Calculated properties

MgHg4S4Se (R3m) | vdW-DF-cx | calculated VBM–CBM gap: 0.00 eV
TlCu3O4 (Fm-3m) | r²SCAN+U | bulk modulus B<sub>0</sub>: 141 GPa
hexagonal TmCo6Si4 (thulium cobalt silicide) (P-6m2, no. 187), (11-21) surface | DFT (r2SCAN) | surface energy γ: 2.26 J/m^2
BeZnSi<sub>2</sub>P<sub>4</sub> (I-4), temperature: 600, bands: hse06, carriers: holes, doping: 19 | strained cells' levels (r²SCAN, without spin-orbit coupling) | hole deformation potential: 2.0 eV
cubic intermetallic MgHfRh2 (Fm-3m, no. 225) | DFT (r2SCAN) | phonon cutoff frequency: 318 cm⁻¹ | average phonon frequency: 182 cm⁻¹ | Debye temperature from the first moment of the phonon density of states: 349 K | width of the widest forbidden frequency range between phonon bands: 110 cm⁻¹ | zero-point energy: 33.8 meV per atom | c<sub>V</sub>(298 K): 0.227 kJ/(kg K)
Ba<sub>2</sub>PtIn (Amm2) | DFT (r2SCAN) | L* (CIELAB colour): 74 | colour parameter a*: 1 | b* value: 7 | C*<sub>ab</sub>: 7
TaIr<sub>3</sub>Al<sub>2</sub> (P4/mmm) | DFT (r2SCAN) | Fermi-level DOS including spin-orbit effects: 0.27 per eV per atom | cohesive energy per atom with spin-orbit coupling (SOC): 6.58 eV per atom
CrPO<sub>4</sub> (P-1) | r²SCAN+U shifted to the HSE06 gap | long-wavelength refractive index: 1.76 | ion-clamped dielectric constant: 3.10 | real part of the complex refractive index at 589 nm: 1.79 | birefringence in the long-wavelength limit: 0.108 | 589 nm birefringence: 0.120 | V<sub>d</sub>: 34
Ba<sub>8</sub>AgAu<sub>3</sub> (R-3m) | r²SCAN+rVV10 | enthalpy of formation: -0.40 eV per atom
IrInS (Pmn2<sub>1</sub>) | SOGGA | frequency of the lowest Γ-point optical mode (negative values denote imaginary frequencies): 67.29 cm⁻¹
FrZn2Br5 (P21/m) | r²SCAN+rVV10 | average volume per atom: 32.7 Å³ per atom
Ta<sub>2</sub>CoAs (Amm2) | DFT (r2SCAN) | total magnetic moment per atom: 0.00 Bohr magnetons per atom
Be<sub>15</sub>CdSi<sub>16</sub>As<sub>16</sub>P<sub>16</sub> (P1) | r²SCANh | calculated VBM–CBM gap: 1.79 eV
Ir<sub>2</sub>O<sub>2</sub>BrCl<sub>3</sub> (C2) | r²SCAN+rVV10 | average DOS within approximately ±0.2 eV of the Fermi level: 0.551 states/eV per atom
Cs<sub>2</sub>NaAlAs<sub>2</sub> (Ibam) | r²SCAN+rVV10 | principal component of the electric field gradient at the arsenic site: -6.86 ×10²¹ V/m² | quadrupole asymmetry parameter for arsenic: 0.26 | magnitude of e²qQ/h at the As site: 51.6 MHz | highest-frequency As NQR line: 26.1 MHz
CeNi (Cmcm), +1% strain applied along the [010] axis | DFT (r2SCAN) | largest Ce–ligand distance in the first coordination shell: 3.150 Å
In<sub>4</sub>NSb<sub>3</sub> (Pmm2) | DFT (PBEsol) | enthalpy of formation: 0.10 eV per atom
a-Hf<sub>18.18</sub>N<sub>18.18</sub>O<sub>45.45</sub>Si<sub>18.18</sub>, Pb on the Hf site | hybrid DFT (HSE06) (remark: this method failed its lab check in oxides; a learned potential made the glass; the carrier often lies away from the defect) | standard deviation of the (+1/0) trap level above E<sub>V</sub> among sites: 0.30 eV | standard deviation of the (+1/-1) trap level above E<sub>V</sub> among sites: 0.16 eV | standard deviation of the (+1/-2) trap level above E<sub>V</sub> among sites: 0.17 eV
Zr3Ti4As4 (Immm) | DFT (r2SCAN) | worst-axis ρ<sub>0λ</sub>: 23.2 ×10⁻¹⁶ Ω m²
K<sub>2</sub>CdSnO<sub>4</sub> (I-4) | vdW-DF3-opt2 | harmonic average of the effective mass of holes over crystal directions: 1.515 m_0
LuHCl (R-3m), freestanding sheet, 1L nanosheet | r²SCAN+D3(BJ) | cleavage energy E<sub>cl</sub>: 0.26 J/m^2
As<sub>2</sub>Te<sub>2</sub>S (R-3m) | GW (G₀W₀@r²SCAN) | calculated VBM–CBM gap: 0.93 eV
RhCu4Al5 (P4/m) | r²SCAN+rVV10 | average volume per atom: 12.9 Å³ per atom
CSe2 (P42/mnm), at 4.5 GPa | optB88-vdW | average volume per atom: 22.6 Å³ per atom
SrCaCoF<sub>7</sub> (Pnma) | r²SCAN+U | c<sub>V</sub>(298 K): 0.673 kJ/(kg K)
GeAsTe (Pnna) | r²SCAN+rVV10 | energy above the ground-state hull: 13 meV per atom | cohesive energy E<sub>c</sub>: 3.25 eV per atom | density: 5.17 g/cm³ | ΔE<sub>f</sub> with SOC: -0.037 eV per atom
PbCoPaO<sub>5</sub> (C2/c) | r²SCAN+U | mean local plus induced spin moment per Co atom: 4 μ_B
WRu<sub>3</sub> (Pmmn) | DFT (PBEsol) | average DOS within approximately ±0.2 eV of the Fermi level: 0.976 states/eV per atom | G<sub>H</sub>: 182.0 GPa | polycrystalline Young's modulus (Hill): 463.2 GPa | energy difference ΔE with respect to the P63/mmc phase: 15.77 meV per atom | Poisson's ratio (Voigt–Reuss–Hill average): 0.273 | longitudinal acoustic velocity (polycrystalline average): 6.325 km s⁻¹
PdSn4 (Ccce) | DFT (r2SCAN) (remark: metallic, and in good metals electrons carry most of the heat) | Wiedemann–Franz estimate of the electron thermal conductivity in PBEsol at room temperature: 32 W/m·K | K/μ: 2.46 | speed of sound (longitudinal): 3.52 km s⁻¹ | shear-wave speed c<sub>s</sub>: 1.81 km s⁻¹ | Debye-averaged speed of sound: 2.03 km s⁻¹ | θ<sub>D</sub>: 209 K | κ<sub>L</sub>,min: 0.48 W/m·K [experimental value: Debye temperature 206 K (orthorhombic Ccca, single crystal, calorimetric, low-temperature specific heat)]
ZrW<sub>3</sub>Si<sub>2</sub> (Fmm2) | MACE-MPA-0 (machine-learned potential) | enthalpy of formation: -0.32 eV per atom
Sr<sub>2</sub>Pt<sub>4</sub>SbAs<sub>3</sub> (P-4m2) | DFT (r2SCAN) | bare Drude plasma energy: 3.94 eV | lowest principal unscreened plasma frequency: 2.67 eV | energy of the lowest-lying plasmon: 14.48 eV | Q<sub>LSP</sub> (−ε′/ε″) at 633 nm: 0.27 | solar absorptance at zero transmittance: 44 % | visible light transmittance of a 10 nm film: 40 %
a-Pr<sub>0.6</sub>Ti<sub>0.4</sub>O<sub>1.03</sub>N<sub>0.44</sub>/GaN stack | r²SCAN with hybrid band edges (remark: a learned potential made the glass; 4f levels left out) | VBO (GaN − Pr<sub>0.6</sub>Ti<sub>0.4</sub>O<sub>1.03</sub>N<sub>0.44</sub>): -0.253 eV